Simulation summary

| compound | space group | case | experimental value | theory | remark | result |
|---|---|---|---|---|---|---|
| Ba2InS5Tb | #36 | - | - | r²SCAN+rVV10 | 4f levels left out | energy above the hull (EAH) 5 meV/atom; density 4.92 g/cm^3 |
| K3PuTe6Zr2 | #12 | - | - | r²SCAN+rVV10 | - | orbital-resolved DOS at EF for Pu 6d (eV⁻¹ per Pu atom) 0.27; orbital-resolved DOS at EF for Pu 5f (eV⁻¹ per Pu atom) 1.13; orbital-resolved DOS at EF for Zr 4d (eV⁻¹ per Zr atom) 1.02; orbital-resolved DOS at EF for Te 5s (eV⁻¹ per Te atom) 0.002; orbital-resolved DOS at EF for Te 5p (eV⁻¹ per Te atom) 0.063 |
| iron palladium (001) [P4/mmm]/barium titanate (010) [Amm2] | - | - | - | r²SCAN+rVV10 | - | minimum interfacial distance 1.98 Å; dipole potential step across the interface 0.83 eV |
| Cs5FS2 | #15 | - | - | r²SCAN+rVV10 | - | mh* (10° from c*) 3.7 m_e; effective hole mass parallel to b 12 m_e; effective mass of holes at 10° to the a-axis 12 m_e |
| LaNi2Sn2 | I4/mmm | - | - | r2SCAN | - | imaginary part of the dielectric constant due to interband transitions at 0.5 eV 38; imaginary part of the dielectric constant due to interband transitions at 0.75 eV 20; imaginary part of the dielectric constant due to interband transitions at 1 eV 12; imaginary part of the dielectric constant due to interband transitions at 1.25 eV 11; imaginary part of the dielectric constant due to interband transitions at 1.5 eV 10; imaginary part of the dielectric constant due to interband transitions at 2 eV 11 |
| Mg5Rh2 | #194 | - | volume = 18.09 Å³/atom (diffraction) | r2SCAN | - | atomic volume 18.1 Å³ per atom |
| Sr2V2O7 | C2/m | - | - | CHGNet 0.3.0 (machine-learned potential) | - | lowest zone-centre optic mode frequency (negative when imaginary) 60.37 cm^-1 |
| moskvinite-(Y) (KNa2O15Si6Y) | - | Dy on the Na site, optimal growth conditions for forming the defect | - | r²SCAN with HSE06 band edges | further charges may be stable | ΔEf(q = +2) with the Fermi energy at the VBM -7.54 eV; ΔEf(q = +1) with the Fermi energy at the VBM -1.84 eV; ΔEf(q = 0) with the Fermi energy at the VBM 3.80 eV |